Simulation summary

- La(CN2)F (space group Cmcm), electrons: r2SCAN + spin-orbit coupling Seebeck coefficient at 900 K and a carrier concentration of 1e+18 cm⁻³ -636 μV K⁻¹, Seebeck coefficient at 900 K and a carrier concentration of 1e+19 cm⁻³ -439 μV K⁻¹, Seebeck coefficient at 900 K and a carrier concentration of 1e+20 cm⁻³ -246 μV K⁻¹, Seebeck coefficient at 900 K and a carrier concentration of 1e+21 cm⁻³ -89 μV K⁻¹
- C20H24Cd2Cl4N2O4 (space group P-1): r2SCAN+rVV10 mh* (14° from b) 2.4 m0, hole mass 5° off the a-axis 15 m0
- quadruple perovskite Mn7O12Pr (space group R-3): r2SCAN+U bulk resistivity times mean free path along the axis where the product is largest 72.3 ×10⁻¹⁶ Ω m², spin polarization of the current 100 %
- CuOPTh (space group P4/nmm): r²SCAN mean Th Bader volume 18.4 Å3, mean Cu Bader volume 12.2 Å3, mean P Bader volume 20.7 Å3, mean O Bader volume 11.6 Å3
- HgSeTe4Zn4 (space group Cm), (001) biaxial strain, ε = +0.75%: r²SCAN minimum optical phonon frequency ω_min at the Γ point (imaginary modes negative) 27.05 1/cm
- Ga4Ir2La3 (space group C2/m): r²SCAN spectral width of the hyperbolic regime 0.00 eV, average interband ε₂ between 800 and 2500 nm 42
- F5O2Pd (space group P1): r2SCAN+rVV10 C11 146 GPa, C12 6.8 GPa, C13 7.5 GPa, C22 38.1 GPa, C23 15.2 GPa, C33 40.6 GPa
- Cr3MnAl2 (space group P4mm): r2SCAN+DMFT at 600 K with a fixed double counting (remark: with mostly assumed scattering) electronic contribution to the thermal conductivity of the paramagnetic phase at 600 K (DMFT) 14.8 W/(m K)
- CoGaNb (space group P-62m): r²SCAN magnitude of the Ga quadrupole coupling constant 23.7 MHz, highest Ga NQR frequency 12.0 MHz
- SrPd2Ge (space group Pmmn): r²SCAN density of states at the Fermi level 0.41 per eV per atom
- Ca3PtSn5 (space group P-62m): r²SCAN spectral width of the hyperbolic regime 0.00 eV, average interband ε₂ between 800 and 2500 nm 28
- AsBaSe2 (space group C2): r2SCAN and r2SCAN+rVV10 (remark: signs depend on the cell's orientation) r41 (electronic contribution) -1.18 pm/V, r22 (electronic contribution) -0.37 pm/V, r61 (electronic contribution) 3.39 pm/V, r52 (electronic contribution) -0.76 pm/V, r43 (electronic contribution) 0.01 pm/V, r32 (electronic contribution) -0.03 pm/V
- amorphous Lu2O3 on In2AsP: r2SCAN with hybrid band edges (remark: a learned potential made the glass; this method failed its lab check) conduction-band edge of the insulator above that of the semiconductor 2.565 eV, valence-band edge of the semiconductor above that of the insulator 2.186 eV
- MgIn2Te2Se2 (space group C2), holes: r2SCAN + spin-orbit coupling Seebeck coefficient at 300 K and a carrier concentration of 1e+18 cm⁻³ 445 μV K⁻¹, Seebeck coefficient at 300 K and a carrier concentration of 1e+19 cm⁻³ 257 μV K⁻¹, Seebeck coefficient at 300 K and a carrier concentration of 1e+20 cm⁻³ 116 μV K⁻¹, Seebeck coefficient at 300 K and a carrier concentration of 1e+21 cm⁻³ 63 μV K⁻¹
- Bi4InSr2 (space group I4/mmm): r2SCAN+rVV10 E_form -0.56 eV per atom
- CsH2InO8P2 (space group P2_1/c): r²SCAN r2SCAN band gap without spin-orbit coupling 4.98 eV
- ZrAs2O7 (space group C2/c): HSE theoretical band-gap energy 6.01 eV
- P2Pd8Sb (space group C2/m), Pd-site Ag (site 3 of 3), 12.5% Ag doping: r²SCAN a 7.479 Å, unit-cell parameter b 10.91 Å, unit-cell edge length c 4.399 Å, doped-site bond distance d_avg, averaged over the 2 nearest neighbours 2.664 Å, volumetric strain based on volume per atom 2.341 %
- SrPdAl (space group P4/nmm): r²SCAN interband imaginary permittivity ε″ at 0.5 eV 53, interband imaginary permittivity ε″ at 0.75 eV 42, interband imaginary permittivity ε″ at 1 eV 16, interband imaginary permittivity ε″ at 1.25 eV 12, interband imaginary permittivity ε″ at 1.5 eV 17, interband imaginary permittivity ε″ at 2 eV 13
- GeS2 (space group Ibam): HSE06+D3 cell volume per atom 24.7 Å3/atom [observed: GeS2 (I-42d): volume = 22.88 Å³/atom (diffraction)]
- AgCl6Cu2Ni (space group R-3): HSE theoretical band gap in one spin channel 3.50 eV
- Hg3SSe2 (space group P3m1), -2% uniaxial strain along [0001]: GAM cell volume per atom 31.0 Å3/atom
- Mn4NiPt3 (space group P4/mmm): MACE-MPA-0 (machine-learned potential) (remark: without LO-TO splitting) highest-frequency Γ mode without LO–TO splitting 251 1/cm
- Pd5Sn (space group Cmme): r²SCAN lightness in the CIE L*a*b* color space 83, CIELAB red-green coordinate a* 0.00, CIELAB b* (+ yellow, − blue) 4, C* (CIELAB color) 4